Simulation summary

r2SCAN+D3(BJ) run on triclinic C10H8Br2Cl2N2Pd (P-1, No. 2), external pressure of 0.5 GPa (remark: without LO-TO splitting) finished: highest zone-center phonon = 3222 cm-1
r2SCAN run on triclinic copper uranium oxide CuU3O10 (P-1, No. 2), temp. 600 K finished: frequency below which heat is carried in 100 nm grains (50%) = 53 cm-1, frequency below which heat is carried in 100 nm grains (90%) = 418 cm-1
r2SCAN run on orthorhombic scandium gold silicide ScAu2Si (Cmcm, No. 63) finished: plasma frequency = 3.86 eV, rms Fermi velocity = 5.40 ×10⁵ m/s, resistivity times mean free path = 18.7 ×10⁻¹⁶ Ω m², lowest plasma frequency = 3.22 eV, highest plasma frequency = 4.89 eV, resistivity times mean free path along best axis = 12.5 ×10⁻¹⁶ Ω m²
r2SCAN with HSE06 band edges run on rhombohedral potassium platinum sulfide KPt2S3 (R-3m, No. 166), P substitutional on S (P_{S}), at the chemical potential limit most favorable to the defect finished: formation energy with Fermi level in mid gap = 1.24 eV
r2SCAN run on Sr2Ir2Zn3 (C2/m) finished: states at the Fermi level = 0.44 per eV per atom
r2SCAN run on orthorhombic Y3Ir intermetallic (Pnma, No. 62), (010) surface finished: work function = 2.88 eV
r2SCAN run on tetragonal ScAg8Al4 intermetallic (I4/mmm, No. 139) finished: unscreened plasma energy of free electrons = 4.58 eV, least unscreened plasma energy over polarisations = 4.50 eV, lowest plasmon = 10.04 eV, plasmonic quality −ε1/ε2 at 633 nm = 0.37, sunlight absorbed by an opaque piece = 35 %, daylight through a 10 nm film = 28 %
r2SCAN run on monoclinic gadolinium niobium oxide Gd2NbO5 (C2/m, No. 12) finished: formation energy = -3.44 eV/atom
r2SCAN run on tetragonal FeIr3 intermetallic (P4/mmm, No. 123) finished: resistivity times mean free path along worst axis = 11.0 ×10⁻¹⁶ Ω m²
r2SCAN run on Sc3PdCu2In3 (P-62m) finished: absorption of a small sphere in water (400 to 700 nm) = 17 μm²/μm³, absorption of a small sphere in water (700 to 1350 nm) = 5.1 μm²/μm³
r2SCAN+rVV10 run on ZnInGaSe4 (I-4), at 600 K finished: frequency below which heat is carried (50%) = 37 cm-1, frequency below which heat is carried (90%) = 75 cm-1
r2SCAN shifted to the HSE06 gap run on orthorhombic sodium magnesium aluminum fluoride NaMg2AlF8 (Cmmm, No. 65) finished: refractive index at long wavelengths = 1.36, electronic permittivity = 1.86, refractive index at 589 nm = 1.37, birefringence at long wavelengths = 0.010, birefringence at 589 nm = 0.010, Abbe number = 130
r2SCAN+rVV10 run on rhombohedral InGeSe (R-3m, No. 166) finished: formation energy = -0.43 eV/atom
r2SCAN run on tetragonal U2Co2Sn intermetallic (P4/mbm, No. 127) finished: reflectance (450 nm) = 55 %, reflectance (550 nm) = 57 %, reflectance (633 nm) = 58 %, reflectance (650 nm) = 58 %
r2SCAN + spin-orbit coupling run on LaZr3F15 (R3m), electrons (remark: The electrons are so heavy that they may hop rather than move in bands, which the calculation assumes) finished: highest power factor over relaxation time (300 K) = 5.0 ×10¹⁰ W/(m K² s), highest power factor over relaxation time (600 K) = 4.2 ×10¹⁰ W/(m K² s), highest power factor over relaxation time (900 K) = 3.8 ×10¹⁰ W/(m K² s)
r2SCAN run on orthorhombic TiV14Cr intermetallic (Cmmm, No. 65) finished: field gradient Vzz (Ti) = -1.48 ×10²¹ V/m², field gradient's asymmetry (Ti) = 0.01, quadrupole coupling size (Ti) = 8.83 MHz, highest NQR line (Ti) = 1.89 MHz, field gradient Vzz (Cr) = -0.25 ×10²¹ V/m², field gradient's asymmetry (Cr) = 0.14
r2SCAN+rVV10 run on tetragonal CaRhBi2 intermetallic (P4/nmm, No. 129) finished: mean Bader charge (Ca) = 1.39 e, mean Bader charge (Rh) = -0.71 e, mean Bader charge (Bi) = -0.34 e
r2SCAN+rVV10 run on amorphous La32.4Ta3.4Hf2.3O61.8 (remark: a learned potential made the glass) finished: Cahill-Pohl minimum thermal conductivity at 300 K = 0.69 W/(m K), Cahill-Pohl minimum thermal conductivity at high temperature = 0.74 W/(m K), longitudinal speed of sound = 4.33 km/s, transverse speed of sound = 2.16 km/s
HSE03+SOC run on cubic Ag3SO4F (P-43m, No. 215) finished: volume = 14.4 Å³/atom
r2SCAN shifted to the HSE06 gap run on tetragonal Rb2NaHfOF5 (I4mm, No. 107) finished: refractive index at 589 nm (across c) = 1.51, refractive index at 589 nm (along c) = 1.59
r2SCAN+rVV10 run on hafnium digermanide (010)/Nb4AlC3(0001) finished: work of separation = 4.09 J/m², shortest distance across = 2.72 Å, contact potential = 0.63 eV
r2SCAN + spin-orbit coupling run on Ru2Ge3 (P-4c2) finished: r2SCAN gap with the coupling = 0.46 eV [experiment: band gap 0.34 eV (tetragonal high-temperature phase, high-temperature phase, gap derived from resistivity, resistivity vs temperature)]
r2SCAN+D3(BJ) run on C5H5ClIN (P21/m) finished: volume = 14.0 Å³/atom [experiment: volume 14.63 Å³/atom (295 K, diffraction)]
PBEsol run on B19 TiPd (Pmma) finished: volume = 15.1 Å³/atom [experiment: TiPd (Pm-3m): volume 16.08 Å³/atom (diffraction)]
r2SCAN run on monoclinic SrCaMg2Hg4Al4 (C2/m, No. 12) finished: density of states within about 0.4 eV of the Fermi level = 0.339 states/eV per atom, energy of mixing from CaMgHg2Al2 and SrMgHg2Al2 in the P-3m1 structure = 5.591 meV/atom
HSEsol run on CaYAu2Zn2 (C2/m) finished: density of states within about 0.4 eV of the Fermi level = 0.507 states/eV per atom
r2SCAN run on tetragonal Sc4Ru5Sn intermetallic (P4/mmm, No. 123) finished: unscreened plasma energy of free electrons = 5.76 eV, least unscreened plasma energy over polarisations = 4.03 eV, lowest plasmon = 11.63 eV, sunlight absorbed by an opaque piece = 44 %, daylight through a 10 nm film = 32 %, width of hyperbolic range = 0.00 eV
vdW-DF3-opt1 run on cubic iridium bismuth sulfide IrBiS (P2_13, No. 198) finished: volume = 19.6 Å³/atom
r2SCAN run on La2Ni2Ge3 (Cmcm) finished: electrons per atom (filled shells, La 5d) = 2.3, band centre from the Fermi level (filled shells, La 5d) = -2.64 eV, electrons per atom (filled shells, La 4f) = 0.2, band centre from the Fermi level (filled shells, La 4f) = -1.71 eV, electrons per atom (filled shells, Ni 3d) = 8.9, band centre from the Fermi level (filled shells, Ni 3d) = -1.66 eV
r2SCAN run on tetragonal CrRh2Sn intermetallic (I4/mmm, No. 139), uniaxial strain ε = -1% along [110] finished: mean transverse strain = 0.267 %
rVV10 run on CBr2Te4 (Pna21) finished: hole mass (harmonic mean over directions) = 0.871 m_e
r2SCAN+U run on monoclinic manganese gallium iridium oxide MnGaIrO6 (C2/c, No. 15) finished: elastic constant (C44) = 87.8 GPa, elastic constant (C55) = 92.3 GPa, elastic constant (C66) = 89.0 GPa, elastic constant (C15) = 61.7 GPa, elastic constant (C25) = 16.8 GPa, elastic constant (C35) = 45.4 GPa